{"formula": "HfGeTe₄", "sg": "Cmc2₁, orthorhombic", "case": "p-type transport", "xc": "r2SCAN + SOC", "remark": "The undoped crystal's own electrons and holes change the coefficient by 10 μV/K or more up to 10¹⁸ per cm³ at 600 K and up to 10¹⁹ at 900 K, and the second set's often at heavier doping and lower temperature too. Those values hang on the gap, and on giving electrons and holes the same relaxation time. r2SCAN usually makes a gap too narrow. HSE06 gives these bands a gap of 0.64 eV", "highest power factor over relaxation time (with a coefficient of at least 100 microvolt per K, 300 K) [×10¹⁰ W/(m K² s)]": 2.4, "highest power factor over relaxation time (with a coefficient of at least 100 microvolt per K, 600 K) [×10¹⁰ W/(m K² s)]": 11}
{"formula": "Hf₄C₂AsP", "sg": "P-6m2, hexagonal", "xc": "DFT-r2SCAN", "band centre from the Fermi level (filled shells, As 4p) [eV]": -3.24, "electrons per atom (filled shells, P 3p)": 3.8, "band centre from the Fermi level (filled shells, P 3p) [eV]": -3.36}
{"formula": "Y2PdMn3Ga4", "sg": "P-4m2", "xc": "DFT (LDA)", "remark": "doubtful: it includes the strain energy of another functional's geometry", "formation energy [eV per atom]": -0.18}
{"formula": "NbPd₁₂Zn₃", "sg": "P4/mmm, tetragonal", "xc": "DFT-r2SCAN", "unscreened plasma energy of free electrons [eV]": 3.69, "least unscreened plasma energy over polarisations [eV]": 2.76, "plasmonic quality −ε1/ε2 at 633 nm": 0.35, "sunlight absorbed by an opaque piece [%]": 35, "daylight through a 10 nm film [%]": 19, "width of hyperbolic range [eV]": 0.00}
{"formula": "monoclinic ZrO₂", "sg": "P2₁/c, monoclinic", "xc": "HSE06@PBE", "theoretical smallest direct gap [eV]": 5.603, "measured": "smallest direct gap = 5.3 eV (monoclinic, electron energy loss spectroscopy)"}
{"formula": "Hf₂MnPd", "sg": "P4/mmm, tetragonal", "xc": "DFT-r2SCAN", "plasma frequency [eV]": 4.74, "rms Fermi velocity [×10⁵ m/s]": 5.26, "resistivity times mean free path [×10⁻¹⁶ Ω m²]": 11.9, "lowest plasma frequency [eV]": 4.44, "highest plasma frequency [eV]": 5.28, "resistivity times mean free path along best axis [×10⁻¹⁶ Ω m²]": 8.53}
{"formula": "SrTb₂Se₄", "sg": "Pnma, orthorhombic", "xc": "r2SCAN+rVV10", "shear modulus [GPa]": 28.6, "Young's modulus [GPa]": 73.2, "Poisson ratio": 0.28, "density [g/cm³]": 6.20, "hydrostatic bulk modulus [GPa]": 53.9, "universal anisotropy index": 0.30, "measured": "density = 6.14 g/cm³ (CaFe2O4 type, X-ray density)"}
{"formula": "Cu₂ZrSeS₂", "sg": "C2/m, monoclinic", "xc": "DD-r2SCANH with spin-orbit coupling", "excess of the least direct gap over the band gap by DD-r2SCANH [eV]": 0.29}